FeAlSn (I4mm, #107) by PBEsol+DMFT => highest long-lived on-site d-electron moment in the paramagnetic (PM) phase 0.869 Bohr magnetons, largest instantaneous d-electron local moment 1.827 Bohr magnetons, quasiparticle mass renormalisation 2.832
TiV2O7 (Pa-3), Sn on V's site by the study of a defect (r2SCAN, against HSE06's band edges) => energy of formation of the defect with the Fermi energy at the gap centre, in the growth limit that favours it 2.56 eV
Sn3Br5F (C2/m, #12) by r2SCAN+rVV10 => volume per atom 32 Å3/atom
BaCaPtO3 (C2/m) by r²SCAN => wavenumber of the highest-lying longitudinal polar phonon 730 cm⁻¹
SrGa2Te4 (Cccm, #66) by revPBE0 => calculated largest spacing between adjacent energy levels near the Fermi level 1.944 eV, calculated occupied-unoccupied gap 1.944 eV; vs experimental value: SrGa2Te4 (I4/mcm): band gap = 0.93 eV (powder, 295 K, diffuse reflectance)
Lu3ScO6 (R-3, #148) by DD-r2SCANH with spin-orbit coupling => calculated band gap Eg 7.0 eV
YTa(PO4)2(SO4) (Cc) by r²SCAN => electron Fröhlich parameter αe 8.01, hole Fröhlich coupling constant 8.23, average LO phonon energy 73 meV
Li4PtHfO6 (C2) by r²SCAN => electron DOS effective mass 5.1 m_e, effective density of states in the conduction band at room temperature 2.9e+20 cm⁻³, energy offset of the second conduction band from the first 0.17 eV, effective hole mass 3.3 m_e, DOS effective mass m*_DOS (holes) 4.5 m_e, effective density of states at the valence band edge at room temperature 2.4e+20 cm⁻³